Computed values

Crystal  Space group  Case  Method  Remark  Result  experiment
rhombohedral BiO6SbZn2  R3  -  r2SCAN  -  elastic modulus c15 18.5 GPa  -
Mn2AlB2 MAB phase  Cmmm  +3% biaxial strain in the (001) plane  LDA  -  mean density of states in a window of roughly ±0.2 eV centred on EF 0.666 states/eV per atom; spin polarization near the Fermi level 10.87 %; largest local spin magnetic moment μ_spin 0.474 μB  unstrained Mn2AlB2 (Cmmm): ordered moment = 0.71 μB (for Mn, 1.6 K, neutron powder diffraction)
K2Cu3Ge4SiO14  P-1  temperature: 300, grain: 20  r2SCAN+U  -  relative weight of four-phonon processes in the scattering of heat-conducting phonons at 300 K (r2SCAN+U Boltzmann transport) 18.4 %; r2SCAN+U BTE phonon MFP at 50% thermal conductivity accumulation at 300 K 16.0 nm  -
4H-SiC  P63mc  Al on Si's site  HSE06  shallow levels aren't counted  maximum stable charge 0 e; minimum stable charge -1 e  -
double perovskite Ba2ScNbO6  Fm-3m  (111) surface, ending in half a plane of Sc over BaO3, from the bulk band edges  HSE06  -  surface ionisation energy 4.18 eV  -
triclinic C10H14CuN4O12  P-1  -  r2SCAN+rVV10  -  mean atomic volume 9.0 Å3/atom  -
monoclinic Bi3In5S12  C2/m  conduction electrons  r2SCAN + SOC  -  largest ratio of power factor to scattering time at 300 K 6.7 ×10¹⁰ W/(m K² s); largest ratio of power factor to scattering time at 600 K 12 ×10¹⁰ W/(m K² s); largest ratio of power factor to scattering time at 900 K 16 ×10¹⁰ W/(m K² s)  -
C13H11BF2N2O  P-1  -  r2SCAN + SOC  -  r2SCAN Eg w/ SOC 2.71 eV  -